Calculated properties

1. tetragonal ordered CsO4I0.5Br0.5 in I-4m2, (001) plane strained biaxially by +0.5%: HSE06+BSE E_b^exc of the direct-exciton ground state 2.832 eV, lowest bright exciton energy 3.192 eV
2. monoclinic HgAsBr in P21/m: r²SCAN+rVV10 electron effective mass m* 0.32 m_e
3. orthorhombic CaPd2Al5 in Immm: r2SCAN meta-GGA Ca 3d partial density of states at the Fermi level per eV per Ca atom 0.26, Pd 4d partial density of states at the Fermi level per eV per Pd atom 0.14, Al 3p partial density of states at the Fermi level per eV per Al atom 0.28
4. thorium mononitride, (001) film, ~13 Å thick, outermost Th replaced by Zr: r2SCAN meta-GGA mean density of states in a window of roughly ±0.2 eV centred on E_F 0.406 states/eV per atom
5. Ba2NdSbO6 in Fm-3m: r2SCAN meta-GGA frequency of the uppermost O NQR line 1.06 MHz
6. orthorhombic magnesium metatitanate in Cmcm: HSE06 hybrid DFT calculated direct band gap 3.701 eV [expt.: MgTiO3 (R-3): band gap = 3.7 eV (298 K)]
7. triclinic SrBi6O4(PO4)4 in P-1, N substitutional on O (N_O), Wyckoff position 2i (0.32, 0.91, 0.9), at the chemical potential limit that most favours the defect: r²SCAN with HSE06 band edges (remark: further charges may be stable) defect formation energy at the valence band maximum (q = +3) -1.60 eV, defect formation energy at the valence band maximum (q = +1) 2.29 eV, defect formation energy at the valence band maximum (q = 0) 3.44 eV, defect formation energy at the valence band maximum (q = -1) 4.88 eV
8. orthorhombic LaCrOS2 in Pnma, T/K = 300: r2SCAN meta-GGA a-axis κ_ph within one 100 nm crystallite 2.8 W m⁻¹ K⁻¹, lattice thermal conductivity along the b axis within a single 100 nm grain 8.8 W m⁻¹ K⁻¹, grain-interior phonon thermal conductivity parallel to c at 100 nm grain size 2.1 W m⁻¹ K⁻¹
9. tetragonal MgPd2Au6 in P42/mnm: r2SCAN meta-GGA V/N 16.7 Å³/atom
10. tetragonal MnAu2 in I4/mmm, in the TiAu2 lattice: HSE06 hybrid DFT calculated energy gap 0.00 eV
11. tetragonal ordered PbZr0.25Ti0.75O3 in I4mm, holes: r²SCAN with spin–orbit coupling Seebeck coefficient at 300 K and a carrier concentration of 1e+18 cm⁻³ 498 μV K⁻¹, Seebeck coefficient at 300 K and a carrier concentration of 1e+19 cm⁻³ 302 μV K⁻¹, Seebeck coefficient at 300 K and a carrier concentration of 1e+20 cm⁻³ 124 μV K⁻¹, Seebeck coefficient at 300 K and a carrier concentration of 1e+21 cm⁻³ 31 μV K⁻¹
12. Fm-3m HfO2(111) on Fm-3m NaF(100): r²SCAN+rVV10 work of separation (WoS) 0.745 J/m^2, shortest interfacial contact distance 2.11 angstrom, interface dipole barrier 2.60 eV
13. rhombohedral Sc4Pd2CuGa in R-3m: r2SCAN meta-GGA maximum ρλ over the transport axes 12.9 ×10⁻¹⁶ Ω m²
14. tetragonal Ti5AuAl2 in I4/mmm: r2SCAN meta-GGA net magnetic moment μ 0.00 μB/atom
15. Ba2La4CuPtO10 in Cmmm: r²SCAN+U saturation magnetization 0.042 T
16. orthorhombic GeAsS in Pnna, F substitutional on S (F_S): r²SCAN+rVV10 with HSE06 band edges (remark: further charges may be stable) E(+/-) - E_VBM 1.41 eV, E_CBM - E(+/-) 1.17 eV
17. zinc(II) oxide, Cl–Na complex (Cl_O–Na_Zn): r2SCAN meta-GGA (remark: a level of Na_Zn may be missing) binding energy of the complex ((Cl_O–Na_Zn)× formed from Cl_O• + Na_Zn′, energy released on pairing) 0.67 eV
18. tetragonal InMnOSe in P4/nmm: GGA-PBEsol calculated energy gap 0.00 eV
19. hexagonal Ba3(BO3)(PO4) in P63mc, electrons: r²SCAN with spin–orbit coupling Seebeck coefficient at 900 K and a carrier concentration of 1e+18 cm⁻³ -589 μV K⁻¹, Seebeck coefficient at 900 K and a carrier concentration of 1e+19 cm⁻³ -392 μV K⁻¹, Seebeck coefficient at 900 K and a carrier concentration of 1e+20 cm⁻³ -201 μV K⁻¹, Seebeck coefficient at 900 K and a carrier concentration of 1e+21 cm⁻³ -56 μV K⁻¹
20. orthorhombic La3GeBi in Cmcm: r²SCAN+rVV10 V_zz(Ge) 5.23 ×10²¹ V/m², asymmetry parameter η of the Ge EFG tensor 0.08, unsigned quadrupole coupling constant (QCC) of Ge 24.8 MHz, frequency of the uppermost Ge NQR line 4.13 MHz, V_zz(Bi) -18.1 ×10²¹ V/m², asymmetry parameter η of the Bi EFG tensor 0.42
21. B2 YRh: vdW-DF-cx E_f -0.84 eV/atom [expt.: formation enthalpy = -152 kJ/mol, or -0.789 eV/atom]
22. CdSiN2 in I-42d: r2SCAN meta-GGA (remark: without LO-TO splitting) maximum zone-center phonon frequency (no LO-TO splitting) 921 cm-1
23. orthorhombic ordered Sn0.5Si0.5O2 in Cmmm: MACE-MPA-0 (machine-learned potential) V/N 10.2 Å³/atom
24. C8H12Br4CuN6 in P21/c: r²SCAN+rVV10 separation of the two highest valence bands in the VBM spin channel 0.00 eV
25. tetragonal SnPtS4 in P-4m2: GGA-PBEsol calculated energy gap 1.28 eV
26. rhombohedral Mg2InSbO6 in R3, under uniaxial strain of +2% in the [0001] direction: GGA-PBEsol median photon energy of the optical transitions 8.478 eV, energy difference ΔE with respect to the unstrained lattice 2.677 meV atom⁻¹, uniaxial stress (+ tensile, − compressive) 4.072 GPa
27. orthorhombic CaYCuSe3 in Cmcm, (001) facet, terminated by half a layer of CaCuSe over Se, from the bulk band edges: HSE06 hybrid DFT surface ionization potential (IP) 5.62 eV
28. monoclinic LiAlSi7C8 in Cm: r²SCAN+rVV10 V/N 10.2 Å³/atom
29. hexagonal Hf3Ir3GaGe2 in P-62m: r2SCAN meta-GGA mean imaginary dielectric constant ε₂ due to interband transitions at wavelengths of 800 to 2500 nm 18
30. monoclinic ordered Sc0.125Al0.875N in Cm, holes: HSE06 with spin–orbit coupling Seebeck coefficient at 600 K and a carrier concentration of 1e+18 cm⁻³ 757 μV K⁻¹, Seebeck coefficient at 600 K and a carrier concentration of 1e+19 cm⁻³ 559 μV K⁻¹, Seebeck coefficient at 600 K and a carrier concentration of 1e+20 cm⁻³ 362 μV K⁻¹, Seebeck coefficient at 600 K and a carrier concentration of 1e+21 cm⁻³ 175 μV K⁻¹
31. tetragonal LaNiIn3 in I4mm: r2SCAN meta-GGA avg. Bader vol. (La) 24.7 Å³, avg. Bader vol. (Ni) 18.0 Å³, avg. Bader vol. (In) 25.1 Å³
32. tetragonal AgTaF6(102) on a trigonal GeO2(10-11) substrate: r²SCAN+rVV10 shortest interfacial contact distance 1.74 angstrom